## zinc telluride
GGA-PBEsol results
remark: doubtful
static k value: 11.5
experimental value: static permittivity 10.1

## hexagonal KLuTe₂ (space group P6₃/mmc, #194)
HSE06 hybrid DFT results
calculated minimum direct energy gap: 3.00 eV
density ρ: 5.59 g cm⁻³
E_hull (compound itself excluded from the hull): 6 meV per atom

## TiMo3 (space group P4/mmm)
r2SCAN meta-GGA results
lowest zone-center optical phonon frequency (negative if imaginary): 147.2 cm-1
phonon-limited basal-plane resistivity at 300 K: 6.949 μΩ·cm
c-axis electron-phonon resistivity at 300 K: 8.684 μΩ·cm
electron-phonon coupling constant λ: 0.347
electron mean free path at 300 K: 10.30 nm

## hexagonal EuAgAs (space group P6₃/mmc, #194)
r2SCAN meta-GGA results
density ρ: 7.83 g cm⁻³
E_hull (compound itself excluded from the hull): -11 meV per atom
cohesive energy per atom: 3.55 eV atom⁻¹
density of states at the Fermi level: 0.10 per eV per atom
experimental value: density 7.76 g/cm³ (Ni2In type, single crystal, X-ray density, X-ray diffraction)

## TiNiAs (space group P-62m), no spin
r2SCAN meta-GGA results
modulus of elasticity in shear: 84 GPa
Young's modulus E: 217 GPa

## cubic Hg₄Te₃S (space group P4̄3m, #215)
r2SCAN meta-GGA results
enthalpy of formation: -0.17 eV atom⁻¹

## monoclinic Si₂B₂O₇ (space group Cm, #8)
r2SCAN meta-GGA results
density ρ: 1.26 g cm⁻³
E_hull (compound itself excluded from the hull): 36 meV per atom
cohesive energy per atom: 6.55 eV atom⁻¹

## silver, +0.75% biaxial strain in the (001) plane
r2SCAN meta-GGA results
phonon-limited basal-plane resistivity at 300 K: 1.813 μΩ·cm
c-axis electron-phonon resistivity at 300 K: 1.805 μΩ·cm
electron-phonon coupling constant λ: 0.143
electron mean free path at 300 K: 48.58 nm
experimental value: unstrained Ag (Fm-3m): resistivity 1.62 μΩ cm (300 K, conductivity), electron–phonon coupling constant 0.13 (recommended thermodynamic lambda); unstrained Ag (fcc, Fm-3m): resistivity 1.63 μΩ cm